## Cu8Al intermetallic in C2/m, #12
EAM (force field) results
remark: without LO-TO splitting
top zone-centre optical mode: 280 cm-1

## Br1 Ca2 I3 in P-3m1, #164
PET-MAD-S 1.6 (machine-learned potential) results
remark: without LO-TO splitting
top zone-centre optical mode: 149 cm-1

## calcium oxide in P63/mmc, #194
r²SCAN results
remark: without LO-TO splitting
top zone-centre optical mode: 384 cm-1
observed: CaO (Fm-3m): highest zone-centre phonon = 295 cm⁻¹ (infrared dielectric response)

## PdCoIn2 intermetallic in Fm-3m, #225
MACE-MPA-0 (machine-learned potential) results
remark: without LO-TO splitting
top zone-centre optical mode: 149 cm-1

## CaZnO2 in Pmmn
rigid-ion Morse (force field) results
remark: without LO-TO splitting
top zone-centre optical mode: 617 cm-1

## Y3Ni2CuAl3 intermetallic in P-62m, #189
GGA-PBEsol results
remark: without LO-TO splitting
top zone-centre optical mode: 296 cm-1

## AgSnSb (silver tin antimonide) in F-43m, #216
PBEsol+D3(BJ) results
remark: without LO-TO splitting
top zone-centre optical mode: 123 cm-1

## Cu2(CH4N2S)(CN)2 in P21, #4
r²SCAN results
remark: without LO-TO splitting
top zone-centre optical mode: 3615 cm-1

## C3 In1 N1 Sn3 in Pm, #6
GGA-PBEsol results
remark: without LO-TO splitting
top zone-centre optical mode: 650 cm-1

## Ti3Zn intermetallic in P63/mmc, #194
PET-OMat-S (machine-learned potential) results
remark: without LO-TO splitting
top zone-centre optical mode: 264 cm-1

## Mn2InGa intermetallic in P4/mmm, #123
r²SCAN results
remark: doubtful; without LO-TO splitting
top zone-centre optical mode: 210 cm-1

## Ta2CoAl3 intermetallic in R-3m, #166
EAM (force field) results
remark: doubtful: it relaxed to a cell whose proportions differ from the given one's by over 8%; without LO-TO splitting
top zone-centre optical mode: 453 cm-1

## As1 Ba1 Li2 P1 in I4mm, #107
GGA-PBEsol results
remark: without LO-TO splitting
top zone-centre optical mode: 385 cm-1

## HgF in I4/mmm
r2SCAN+rVV10 results
remark: without LO-TO splitting
top zone-centre optical mode: 340 cm-1

## dysprosium niobate in I41/a, #88
r²SCAN results
remark: without LO-TO splitting
top zone-centre optical mode: 803 cm-1

## Cd1 K1 Na1 S4 Sn1 in I-4, #82
PET-OMAD-S (machine-learned potential) results
remark: without LO-TO splitting
top zone-centre optical mode: 354 cm-1

## NaHSeO4 in P21/c
r²SCAN results
remark: without LO-TO splitting
top zone-centre optical mode: 3146 cm-1

## GeTe2 in P-3m1
SevenNet-l3i5 (machine-learned potential) results
remark: without LO-TO splitting
top zone-centre optical mode: 150 cm-1

## wurtzite GaAs in P63mc
Tersoff (force field) results
remark: without LO-TO splitting
top zone-centre optical mode: 349 cm-1
observed: GaAs (P63mc): highest zone-centre phonon = 267 cm⁻¹ (nanostructure, Raman scattering at room temperature)

## Al1 In2 N2 Sb1 in P3m1, #156
r²SCAN results
remark: without LO-TO splitting
top zone-centre optical mode: 604 cm-1

## Dy3InN in Pm-3m
r²SCAN results
remark: without LO-TO splitting
top zone-centre optical mode: 406 cm-1

## AgCuZn4 intermetallic in C2/m, #12
GGA-PBEsol results
remark: without LO-TO splitting
top zone-centre optical mode: 204 cm-1

## In6MoO12 (indium molybdenum oxide) in R-3, #148
r²SCAN results
remark: without LO-TO splitting
top zone-centre optical mode: 783 cm-1

## galena (PbS) in Fm-3m
r²SCAN results
remark: without LO-TO splitting
top zone-centre optical mode: 41 cm-1
observed: highest zone-centre phonon = 65.04 cm⁻¹ (300 K, zone-centre TO phonon)

## Cs2 F5 Mo1 O1 in I4mm, #107, -3.6% biaxial strain in the (001) plane
GGA-PBEsol results
remark: without LO-TO splitting
top zone-centre optical mode: 931 cm-1

## Mo2CuAl9 intermetallic in P312, #149
PET-MAD-S 1.6 (machine-learned potential) results
remark: without LO-TO splitting
top zone-centre optical mode: 392 cm-1

## TiNbGa2As2 in P4mm, on the lattice of TiNbSi2As2
SevenNet-0 (machine-learned potential) results
remark: without LO-TO splitting
top zone-centre optical mode: 279 cm-1

## Al2STe2 in I41md
DFT-LDA results
remark: without LO-TO splitting
top zone-centre optical mode: 470 cm-1

## As2 In4 P1 Sb1 in Pmm2, #25
GGA-PBEsol results
remark: without LO-TO splitting
top zone-centre optical mode: 302 cm-1

## ZrTiSn2C4 (zirconium titanium tin carbide) in P3m1, #156
PET-OMat-S (machine-learned potential) results
remark: without LO-TO splitting
top zone-centre optical mode: 680 cm-1

## Na2Mn2S3 (sodium manganese sulfide) in C2/c, #15
r²SCAN results
remark: without LO-TO splitting
top zone-centre optical mode: 347 cm-1

## Tl4O3 (thallium oxide) in P21/m, #11
r2SCAN+rVV10 results
remark: without LO-TO splitting
top zone-centre optical mode: 423 cm-1